Computed values

At the r2SCAN meta-GGA level, orthorhombic O3 Sc1 Y1 in No. 73 (at T = 600 K) shows a lattice thermal conductivity (κ_l) along [100] of 4.1 W m⁻¹ K⁻¹, a b-axis lattice thermal conductivity of 4.0 W m⁻¹ K⁻¹ and a lattice thermal conductivity along the c axis of 3.6 W m⁻¹ K⁻¹. At the r²SCAN+U level, triclinic Mg2 O6 Sn1 V1 in No. 1 (at T = 600 K) shows a lattice thermal conductivity (κ_l) along [100] of 4.8 W m⁻¹ K⁻¹, a b-axis lattice thermal conductivity of 4.8 W m⁻¹ K⁻¹ and a lattice thermal conductivity along the c axis of 4.7 W m⁻¹ K⁻¹. According to r²SCAN+U, orthorhombic F5 O2 V3 in No. 71 (at T = 300 K) has a lattice thermal conductivity (κ_l) along [100] of 14 W m⁻¹ K⁻¹, a b-axis lattice thermal conductivity of 11 W m⁻¹ K⁻¹ and a lattice thermal conductivity along the c axis of 4.9 W m⁻¹ K⁻¹. According to r²SCAN+U, MnGe2O6 in P42/mnm (at 600 K) has a lattice thermal conductivity of 16 W m⁻¹ K⁻¹, an isotopically pure lattice thermal conductivity of 16 W m⁻¹ K⁻¹, a polycrystalline lattice thermal conductivity (100 nm grain size) of 11 W m⁻¹ K⁻¹, a lattice heat diffusivity of 4.0 mm²/s, a constant-volume heat capacity of 3.99 MJ/(m³ K) and an anharmonic linewidth/frequency (heat-capacity-weighted, %) of 2.0. At the r2SCAN meta-GGA level, orthorhombic Al1 Ca2 Cu1 O5 in No. 46 (at T = 300 K) shows a lattice thermal conductivity of 4.3 W m⁻¹ K⁻¹, an isotopically pure lattice thermal conductivity of 4.3 W m⁻¹ K⁻¹, a polycrystalline lattice thermal conductivity (100 nm grain size) of 3.4 W m⁻¹ K⁻¹, a lattice heat diffusivity of 1.6 mm²/s, a constant-volume heat capacity of 2.75 MJ/(m³ K) and an anharmonic linewidth/frequency (heat-capacity-weighted, %) of 2.6. According to r2SCAN meta-GGA, orthorhombic Bi1 Mn1 S5 Sr2 in No. 36 (at T = 300 K) has a lattice thermal conductivity (κ_l) along [100] of 1.5 W m⁻¹ K⁻¹, a b-axis lattice thermal conductivity of 0.51 W m⁻¹ K⁻¹ and a lattice thermal conductivity along the c axis of 0.62 W m⁻¹ K⁻¹. At the r2SCAN meta-GGA level, fergusonite LuNbO4 in No. 15 (at T = 300 K) shows a lattice thermal conductivity (κ_l) along [100] of 5.4 W m⁻¹ K⁻¹, a b-axis lattice thermal conductivity of 4.0 W m⁻¹ K⁻¹ and a lattice thermal conductivity along the c axis of 5.2 W m⁻¹ K⁻¹. At the r2SCAN meta-GGA level, monoclinic ordered CaSe0.25S0.75 in No. 13 (at T = 300 K) shows a lattice thermal conductivity (κ_l) along [100] of 9.2 W m⁻¹ K⁻¹, a b-axis lattice thermal conductivity of 8.8 W m⁻¹ K⁻¹ and a lattice thermal conductivity along the c axis of 9.5 W m⁻¹ K⁻¹. At the r²SCAN+rVV10 level, tetragonal ordered Hg0.5Cd0.5S in No. 115 (at T = 300 K) shows a lattice thermal conductivity (κ_l) along [100] of 1.2 W m⁻¹ K⁻¹, a b-axis lattice thermal conductivity of 1.2 W m⁻¹ K⁻¹ and a lattice thermal conductivity along the c axis of 0.70 W m⁻¹ K⁻¹. According to r2SCAN meta-GGA, monoclinic Al2 Ca1 H1 La1 Mg1 O13 Si3 in No. 11 (at T = 600 K) has a lattice thermal conductivity of 2.3 W m⁻¹ K⁻¹, an isotopically pure lattice thermal conductivity of 2.3 W m⁻¹ K⁻¹, a polycrystalline lattice thermal conductivity (100 nm grain size) of 2.1 W m⁻¹ K⁻¹, a lattice heat diffusivity of 0.68 mm²/s, a constant-volume heat capacity of 3.37 MJ/(m³ K) and an anharmonic linewidth/frequency (heat-capacity-weighted, %) of 4.1. At the r2SCAN meta-GGA level, monoclinic Cr1 O1 Te2 Y1 in No. 12 (at T = 600 K) (remark: metallic, and in good metals electrons carry most of the heat; the lattice part leaves out scattering by electrons, so may be too high) shows a lattice thermal conductivity of 1.6 W m⁻¹ K⁻¹, an isotopically pure lattice thermal conductivity of 1.7 W m⁻¹ K⁻¹, a polycrystalline lattice thermal conductivity (100 nm grain size) of 1.4 W m⁻¹ K⁻¹, a lattice heat diffusivity of 0.88 mm²/s, a constant-volume heat capacity of 1.87 MJ/(m³ K) and an anharmonic linewidth/frequency (heat-capacity-weighted, %) of 4.0. At the r2SCAN meta-GGA level, hexagonal Cu1 Ge1 S7 Y3 in No. 173 (at T = 600 K) shows a lattice thermal conductivity (κ_l) along [100] of 1.1 W m⁻¹ K⁻¹, a b-axis lattice thermal conductivity of 1.1 W m⁻¹ K⁻¹ and a lattice thermal conductivity along the c axis of 1.2 W m⁻¹ K⁻¹. At the r²SCAN+U level, monoclinic FePO4·H2O in No. 15 (at T = 600 K) shows a lattice thermal conductivity (κ_l) along [100] of 3.5 W m⁻¹ K⁻¹, a b-axis lattice thermal conductivity of 3.0 W m⁻¹ K⁻¹ and a lattice thermal conductivity along the c axis of 2.8 W m⁻¹ K⁻¹. According to r2SCAN meta-GGA, Pr2TiO5 in Pnma (at 600 K) has a lattice thermal conductivity of 2.6 W m⁻¹ K⁻¹, an isotopically pure lattice thermal conductivity of 2.6 W m⁻¹ K⁻¹, a polycrystalline lattice thermal conductivity (100 nm grain size) of 2.1 W m⁻¹ K⁻¹, a lattice heat diffusivity of 1.0 mm²/s, a constant-volume heat capacity of 2.55 MJ/(m³ K) and an anharmonic linewidth/frequency (heat-capacity-weighted, %) of 6.0. At the r2SCAN meta-GGA level, orthorhombic Ce1 Cr1 S3 in No. 62 (at T = 300 K) shows a lattice thermal conductivity (κ_l) along [100] of 2.8 W m⁻¹ K⁻¹, a b-axis lattice thermal conductivity of 7.7 W m⁻¹ K⁻¹ and a lattice thermal conductivity along the c axis of 3.3 W m⁻¹ K⁻¹. According to r2SCAN meta-GGA, Be3P2 in P42/nmc (at 600 K) has a lattice thermal conductivity of 7.9 W m⁻¹ K⁻¹, an isotopically pure lattice thermal conductivity of 7.9 W m⁻¹ K⁻¹, a polycrystalline lattice thermal conductivity (100 nm grain size) of 6.1 W m⁻¹ K⁻¹, a lattice heat diffusivity of 2.7 mm²/s, a constant-volume heat capacity of 2.91 MJ/(m³ K) and an anharmonic linewidth/frequency (heat-capacity-weighted, %) of 2.9. According to r2SCAN meta-GGA, orthorhombic Ga1 O1 in No. 71 (at T = 300 K) has a lattice thermal conductivity (κ_l) along [100] of 14 W m⁻¹ K⁻¹, a b-axis lattice thermal conductivity of 15 W m⁻¹ K⁻¹ and a lattice thermal conductivity along the c axis of 15 W m⁻¹ K⁻¹. According to r²SCAN+U, double perovskite Nd2CoMnO6 (at T = 600 K) has a lattice thermal conductivity (κ_l) along [100] of 3.2 W m⁻¹ K⁻¹, a b-axis lattice thermal conductivity of 2.6 W m⁻¹ K⁻¹ and a lattice thermal conductivity along the c axis of 3.4 W m⁻¹ K⁻¹. In the lab, Fe2 O4 Si1 (Pnma) shows a thermal conductivity of 3 W/(m K) (polycrystal, 94% dense, 295 K, quoted from Takeda et al.). According to r²SCAN+U, orthorhombic Fe2 O4 Si1 in No. 62 (at T = 300 K) has a lattice thermal conductivity of 4.0 W m⁻¹ K⁻¹, an isotopically pure lattice thermal conductivity of 4.0 W m⁻¹ K⁻¹, a polycrystalline lattice thermal conductivity (100 nm grain size) of 3.3 W m⁻¹ K⁻¹, a lattice heat diffusivity of 1.5 mm²/s, a constant-volume heat capacity of 2.71 MJ/(m³ K) and an anharmonic linewidth/frequency (heat-capacity-weighted, %) of 3.2. At the r2SCAN meta-GGA level, triclinic Mo1 N3 Sr1 in No. 1 (at T = 300 K) shows a lattice thermal conductivity (κ_l) along [100] of 6.5 W m⁻¹ K⁻¹, a b-axis lattice thermal conductivity of 4.3 W m⁻¹ K⁻¹ and a lattice thermal conductivity along the c axis of 4.1 W m⁻¹ K⁻¹. According to r²SCAN+rVV10, orthorhombic Ag1 Ba1 Gd1 S3 in No. 63 (at T = 300 K) has a lattice thermal conductivity (κ_l) along [100] of 3.2 W m⁻¹ K⁻¹, a b-axis lattice thermal conductivity of 1.5 W m⁻¹ K⁻¹ and a lattice thermal conductivity along the c axis of 1.8 W m⁻¹ K⁻¹. At the r2SCAN meta-GGA level, Sr3Y2Ge3O12 garnet (at T = 600 K) shows a lattice thermal conductivity of 2.3 W m⁻¹ K⁻¹, an isotopically pure lattice thermal conductivity of 2.5 W m⁻¹ K⁻¹, a polycrystalline lattice thermal conductivity (100 nm grain size) of 2.0 W m⁻¹ K⁻¹, a lattice heat diffusivity of 0.83 mm²/s, a constant-volume heat capacity of 2.73 MJ/(m³ K) and an anharmonic linewidth/frequency (heat-capacity-weighted, %) of 3.3. At the r2SCAN meta-GGA level, tetragonal Am1 As1 O4 in No. 88 (at T = 300 K) shows a lattice thermal conductivity of 6.9 W m⁻¹ K⁻¹, an isotopically pure lattice thermal conductivity of 6.9 W m⁻¹ K⁻¹, a polycrystalline lattice thermal conductivity (100 nm grain size) of 4.0 W m⁻¹ K⁻¹, a lattice heat diffusivity of 2.8 mm²/s, a constant-volume heat capacity of 2.47 MJ/(m³ K) and an anharmonic linewidth/frequency (heat-capacity-weighted, %) of 1.3. At the r²SCAN+rVV10 level, AgIn3P2Se2 in P-4m2 (at 300 K) shows a lattice thermal conductivity (κ_l) along [100] of 2.1 W m⁻¹ K⁻¹, a b-axis lattice thermal conductivity of 2.1 W m⁻¹ K⁻¹ and a lattice thermal conductivity along the c axis of 0.63 W m⁻¹ K⁻¹.